Simulation summary

[r²SCAN] Zr3Mn8Al (space group P3m1): ρλ product along the least favorable axis = 55.4 ×10⁻¹⁶ Ω m²
[r²SCAN] Ba4CuSb3O12 (space group Im-3m, cubic): EFG Vzz (Ba) = -2.62 ×10²¹ V/m², (Vxx − Vyy)/Vzz at the Ba site = 0.00, Ba quadrupolar coupling magnitude = 15.0 MHz, highest NQR transition frequency for Ba = 7.48 MHz, EFG Vzz (Cu) = 0.00 ×10²¹ V/m², EFG Vzz (Sb) = -24.4 ×10²¹ V/m²
[r²SCAN+rVV10] F-43m ZnSe(110) on P63/mmc BN(0001): work of interfacial separation = 0.241 J/m², shortest interatomic distance across the interface = 3.37 Å, interface dipole Δ = 0.198 eV
[r²SCAN] Mg3Nb2O8 (space group C2/m, monoclinic): shear modulus μ = 56.9 GPa, Young modulus = 147 GPa, transverse contraction ratio = 0.29, theoretical density = 4.19 g cm⁻³, modulus of hydrostatic compression = 115 GPa, AU = 0.83
[r²SCAN] NaAuF4 (space group I4/mcm): electron Fröhlich coupling constant = 7.03, mean polar LO phonon energy = 37 meV
[r²SCAN+rVV10] Sc2Te1.875Se1.125 (space group Fddd, orthorhombic), disordered solid solution: ΔH_mix = 19.2 meV/atom, mixing enthalpy interaction parameter = 0.137 eV per shared site, theoretical density = 5.05 g cm⁻³, relative volume deviation from Vegard's law = 0.3 %
[r²SCAN] RbGd(SO4)2 (space group P2/c, monoclinic): calculated smallest direct gap = 4.71 eV
[r²SCAN] Sc2Pd3Zn (space group P-3m1): partial DOS of Sc 3d states at EF per eV and Sc atom = 0.56, partial DOS of Pd 4d states at EF per eV and Pd atom = 0.16, partial DOS of Zn 3d states at EF per eV and Zn atom = 0.005
[r²SCAN] TmRh3C (space group Pm-3m, cubic) (remark: 4f levels left out): calculated band gap = 0.00 eV
[r²SCAN with HSE06 band edges] BaCuSi2P3 (space group P21/m, monoclinic), Si monovacancy (remark: further charges may be stable): zero-phonon line energy E_ZPL for capture of an electron by the defect with charge +2 = 0.68 eV, reorganisation energy λ for electron capture by a centre of charge +2 = 0.25 eV, ⟨ħω⟩ (e⁻ capture, initial q = +2) = 24 meV, lower bound on the Huang–Rhys factor S for electron capture in charge state +2 = 10.0, classical NMP barrier (e⁻ capture, initial charge state +2) = 0.20 eV, peak emission energy Eem for electron capture at charge +2 (if radiative) = 0.44 eV
[DFT-LDA] Ba2BiH (space group P4/nmm, tetragonal) (remark: doubtful: it includes the strain energy of another functional's geometry): heat of formation = -0.91 eV atom⁻¹
[r²SCAN+rVV10 with HSE06 band edges] BaSnO3 (110) with a CdSiAs2 (101) overlayer: valence band offset Ev(CdSiAs2) − Ev(BaSnO3) = 2.61 eV, conduction band offset Ec(CdSiAs2) − Ec(BaSnO3) = 1.48 eV
[r²SCAN] Cu2Ga (space group Pnma): real dielectric function ε1(633 nm) = -15, optical dielectric constant (imaginary part, 633 nm) = 15
[HSE] LaAu2ZnAl, (100) film, about 8 Å thick: density of electronic states g(E) within roughly 0.2 eV on either side of the Fermi level = 0.529 states/eV per atom
[DD-RSH-CAM] SrBi2Nb2O9 (space group Cmc21), Sn on Bi's site: (+/-) CTL above the VBM = 2.96 eV, (+/-) CTL below the CBM = 1.37 eV
[r²SCAN+rVV10] Sr4AsSe2Cl (space group I4/mmm, tetragonal): energy above the convex hull = 3 meV/atom, cohesive energy of the solid = 4.39 eV atom⁻¹, theoretical density = 4.24 g cm⁻³
[r²SCAN] Rb2MgH4 (space group Pnma, orthorhombic): specific heat capacity at constant volume cV (T = 298 K) = 0.591 J g⁻¹ K⁻¹
[r²SCAN with HSE06 band edges] SrZr(PO4)2 (space group P-1, triclinic), Mn substitutional on Zr (remark: further charges may be stable): number of unpaired spins in charge state 0 = 3, number of unpaired spins in charge state -1 = 4, number of unpaired spins in charge state -2 = 5
[PET-OMat-S+D3(BJ) (machine-learned potential)] CsYTe2 (space group R3m, rhombohedral) (remark: without LO-TO splitting): highest optical phonon frequency at Γ = 179 1/cm
[HLE17] Sr3V2O8 (space group R-3m), -3.6% biaxial strain in the (0001) plane, other dimensions held: calculated band gap = 3.73 eV; vs lab value: unstrained Sr3V2O8 (R-3m): optical gap 3.75 eV (powder, diffuse reflectance edge)
[r²SCAN] CaHfPt (space group P4/nmm): avg. Bader vol. (Ca) = 16.5 Å³, avg. Bader vol. (Hf) = 16.7 Å³, avg. Bader vol. (Pt) = 42.2 Å³
[r²SCAN+rVV10] C24H23BrO3 (space group P1, triclinic): linear pressure coefficient of Eg = -26.3 meV/GPa, calculated slope of Eg versus the natural logarithm of volume = 0.30 eV, calculated direct-gap volume deformation potential aV = -0.13 eV, modulus of hydrostatic compression = 11.2 GPa
[optB86b-vdW] Sc2InSe (space group R3m, rhombohedral), at the lattice parameters of Sc2InS: density of electronic states g(E) within roughly 0.2 eV on either side of the Fermi level = 0.641 states/eV per atom, mean Fermi velocity ⟨vF⟩ = 3.431 10⁵ m/s
[r²SCAN+rVV10] F-43m BN(110) on F-43m SiC(110): work of interfacial separation = 1.74 J/m², shortest interatomic distance across the interface = 1.62 Å, interface dipole Δ = 0.130 eV